| composition | unit-cell volume [Å³], experimental |
|---|---|
| Mg24Dy5 (β, cubic, I-43m, 58 atoms per cell, precipitate in aged Mg alloy) | 1422 |
| LaNbO4 (C2/c, 24 atoms per cell, diffraction) | 334.7 |
| IrLu (CsCl type, Pm-3m, Z = 1) | 36.93 |
| DyCuAl (ZrNiAl type, P-62m, Z = 3) | 172.1 |
| Pr5Ga3 (W5Si3 type, I4/mcm, Z = 4, X-ray diffraction) | 854.8 |
| H5C4N3O2 (Fdd2, Z = 16, 120 K, diffraction) | 2075 |
| LiZn (NaTl type, Fd-3m, 16 atoms per cell) | 239.5 |
| RbFeP2O7 (P21/c, 44 atoms per cell, 293 K, diffraction) | 596 |
| CdC4N8H6S2 (P21/c, 42 atoms per cell, 295 K, diffraction) | 478.9 |
| LiHS (P42/mbc, Z = 8, diffraction) | 376.5 |
| Lu2Si2O7 (C2/m, 22 atoms per cell, 293 K, diffraction) | 275.3 |
| Sb3Ir (Im-3, Z = 8, diffraction) | 792.3 |